Calculated properties

Q: What does r²SCAN give for CaZnIrO$_{5}$ (C2/c)?
A: The antiferromagnetic-to-paramagnetic transition temperature is 137 K, the mean-field ordering temperature is 182 K, the Weiss temperature is -140 K, the magnon energy bandwidth is 37 meV, the max. magnon speed is 16 km s⁻¹ and the magnon velocity (minimum) is 13 km s⁻¹.

Q: What does r²SCAN give for IrO₆Sr₂Zn (I4/m, tetragonal)?
A: The antiferromagnetic-to-paramagnetic transition temperature is 68 K, the mean-field ordering temperature is 107 K, the Weiss temperature is -220 K, the magnon energy bandwidth is 31 meV, the max. magnon speed is 19 km s⁻¹ and the magnon velocity (minimum) is 7.5 km s⁻¹.

Q: What does r²SCAN+U give for MnVF$_{6}$ (P$\bar{1}$)?
A: The antiferromagnetic-to-paramagnetic transition temperature is 45 K, the mean-field ordering temperature is 69 K, the Weiss temperature is 14 K, the magnon energy bandwidth is 43 meV, the max. magnon speed is 1.8 km s⁻¹ and the magnon velocity (minimum) is 0.92 km s⁻¹.

Q: What does r²SCAN+U give for ZnMnSnO$_{4}$ (P4$_{1}$22)?
A: The antiferromagnetic-to-paramagnetic transition temperature is 27 K, the mean-field ordering temperature is 50 K, the Weiss temperature is -66 K, the magnon energy bandwidth is 5.0 meV and the max. magnon speed is 1.6 km s⁻¹.

Task: estimate the r²SCAN result for V3GaN (Cmcm) (remark: The state that began with all its spins parallel has lost its moments, and lies 3.8 meV per spin above this order in r2SCAN, which is far less than parallel spins do in the model. So its spins don't follow the model, and none of these values can be relied on).
Answer: antiferromagnetic-to-paramagnetic transition temperature 116 K, mean-field ordering temperature 168 K and magnon energy bandwidth 264 meV

In the lab, NiNb2O6 (Pbcn) shows a Néel temperature of 5.7 K (give or take 0.3, by muon spin relaxation, on a powder).
Q: What does r²SCAN+U give for NiNb2O6 (P42/mnm)?
A: The antiferromagnetic-to-paramagnetic transition temperature is 1.8 K, the mean-field ordering temperature is 17 K and the Weiss temperature is -16 K.

Task: estimate the r²SCAN result for VAu$_{2}$ (Immm).
Answer: antiferromagnetic-to-paramagnetic transition temperature 397 K, mean-field ordering temperature 523 K, Weiss temperature -773 K, magnon energy bandwidth 145 meV and max. magnon speed 62 km s⁻¹

Q: What does r²SCAN give for MgIrAsO6 (P-31c)?
A: The antiferromagnetic-to-paramagnetic transition temperature is 262 K, the mean-field ordering temperature is 453 K, the Weiss temperature is 419 K, the magnon energy bandwidth is 195 meV, the max. magnon speed is 11 km s⁻¹ and the magnon velocity (minimum) is 3.0 km s⁻¹.

Q: What does r²SCAN give for Sr$_{6}$CaMn$_{4}$O$_{13}$ (P2$_{1}$)?
A: The antiferromagnetic-to-paramagnetic transition temperature is 198 K, the mean-field ordering temperature is 558 K, the Weiss temperature is -580 K, the magnon energy bandwidth is 83 meV, the max. magnon speed is 25 km s⁻¹ and the magnon velocity (minimum) is 7.1 km s⁻¹.

Q: What does r²SCAN give for V$_{2}$MoAu (P4/nmm)?
A: The antiferromagnetic-to-paramagnetic transition temperature is 143 K, the mean-field ordering temperature is 187 K and the magnon energy bandwidth is 231 meV.

Task: estimate the r²SCAN+U+rVV10 result for MoOBr$_{3}$ (molybdenum oxide tribromide) (P2$_{1}$/c).
Answer: antiferromagnetic-to-paramagnetic transition temperature 11 K, mean-field ordering temperature 38 K, Weiss temperature 35 K, magnon energy bandwidth 37 meV, max. magnon speed 1.5 km s⁻¹ and magnon velocity (minimum) 0.77 km s⁻¹

As measured, BiFeO3 (rhombohedral perovskite, R3c) has a Néel temperature of 367 °C (approximate). As measured, BiFeO3 (R3c) has a highest magnon energy of 72.5 meV (at 5 K, by inelastic neutron scattering, on co-aligned single crystals).
Q: What does r²SCAN give for BiFeO$_{3}$ (bismuth iron oxide) (C2/m)?
A: The antiferromagnetic-to-paramagnetic transition temperature is 629 K, the mean-field ordering temperature is 908 K, the Weiss temperature is -898 K, the magnon energy bandwidth is 107 meV and the max. magnon speed is 35 km s⁻¹.

Task: estimate the r²SCAN result for La$_{2}$Cr$_{2}$Ge$_{2}$N (C2/m).
Answer: antiferromagnetic-to-paramagnetic transition temperature 922 K, mean-field ordering temperature 1360 K, magnon energy bandwidth 298 meV and max. magnon speed 81 km s⁻¹

Q: What does r²SCAN+U+rVV10 give for MnHfCl$_{6}$ (R$\bar{3}$)?
A: The antiferromagnetic-to-paramagnetic transition temperature is 4.1 K, the mean-field ordering temperature is 5.1 K, the Weiss temperature is -9.8 K and the magnon energy bandwidth is 0.77 meV.

Task: estimate the r²SCAN result for CsLiMnS2 (I-4m2).
Answer: antiferromagnetic-to-paramagnetic transition temperature 200 K, mean-field ordering temperature 477 K, Weiss temperature -457 K, magnon energy bandwidth 52 meV, max. magnon speed 23 km s⁻¹ and magnon velocity (minimum) 1.1 km s⁻¹

Task: estimate the r²SCAN+U+rVV10 result for C$_{3}$H$_{7}$MnNO$_{7}$ (P2$_{1}$2$_{1}$2$_{1}$).
Answer: antiferromagnetic-to-paramagnetic transition temperature 12 K, mean-field ordering temperature 17 K, Weiss temperature -17 K, magnon energy bandwidth 1.7 meV, max. magnon speed 1.0 km s⁻¹ and magnon velocity (minimum) 0.72 km s⁻¹

Q: What does r²SCAN+U give for YMnO4 (I41/amd)?
A: The antiferromagnetic-to-paramagnetic transition temperature is 15 K, the mean-field ordering temperature is 23 K, the Weiss temperature is -27 K, the magnon energy bandwidth is 6.6 meV, the max. magnon speed is 2.5 km s⁻¹ and the magnon velocity (minimum) is 1.4 km s⁻¹.

Task: estimate the r²SCAN+rVV10 result for OsSe$_{2}$Br$_{12}$ (C2/m).
Answer: antiferromagnetic-to-paramagnetic transition temperature 19 K, mean-field ordering temperature 27 K, Weiss temperature 4.6 K and magnon energy bandwidth 11 meV

Task: estimate the r²SCAN+U result for Pb$_{5}$MnSb$_{2}$O$_{11}$ (Cmcm).
Answer: antiferromagnetic-to-paramagnetic transition temperature 2.3 K, mean-field ordering temperature 3.5 K, Weiss temperature -3.9 K, magnon energy bandwidth 0.38 meV, max. magnon speed 0.32 km s⁻¹ and magnon velocity (minimum) 0.14 km s⁻¹

Task: estimate the r²SCAN+U result for AgCo(SeO$_{4}$)$_{2}$ (C2/m).
Answer: antiferromagnetic-to-paramagnetic transition temperature 91 K, mean-field ordering temperature 145 K, Weiss temperature -54 K, magnon energy bandwidth 105 meV, max. magnon speed 19 km s⁻¹ and magnon velocity (minimum) 2.9 km s⁻¹

Q: What does r²SCAN+U+rVV10 give for Br₄Cl₂Tl₂W (C2/m, monoclinic)?
A: The antiferromagnetic-to-paramagnetic transition temperature is 6.4 K, the mean-field ordering temperature is 11 K, the Weiss temperature is -23 K, the magnon energy bandwidth is 4.4 meV, the max. magnon speed is 3.6 km s⁻¹ and the magnon velocity (minimum) is 0.72 km s⁻¹.

Task: estimate the r²SCAN+U result for ZnMo$_{2}$O$_{4}$ (P$\bar{1}$).
Answer: antiferromagnetic-to-paramagnetic transition temperature 172 K, mean-field ordering temperature 314 K, Weiss temperature 200 K, magnon energy bandwidth 135 meV, max. magnon speed 4.5 km s⁻¹ and magnon velocity (minimum) 3.3 km s⁻¹

Q: What does r²SCAN give for Sr$_{11}$Os$_{4}$O$_{24}$ (C2/c)?
A: The antiferromagnetic-to-paramagnetic transition temperature is 27 K, the mean-field ordering temperature is 50 K, the Weiss temperature is -3.1 K, the magnon energy bandwidth is 22 meV, the max. magnon speed is 6.5 km s⁻¹ and the magnon velocity (minimum) is 4.3 km s⁻¹.

Task: estimate the r²SCAN+U+rVV10 result for Li2VI4 (Cmmm).
Answer: antiferromagnetic-to-paramagnetic transition temperature 7.1 K, mean-field ordering temperature 18 K, Weiss temperature 12 K, magnon energy bandwidth 6.7 meV, max. magnon speed 0.64 km s⁻¹ and magnon velocity (minimum) 0.21 km s⁻¹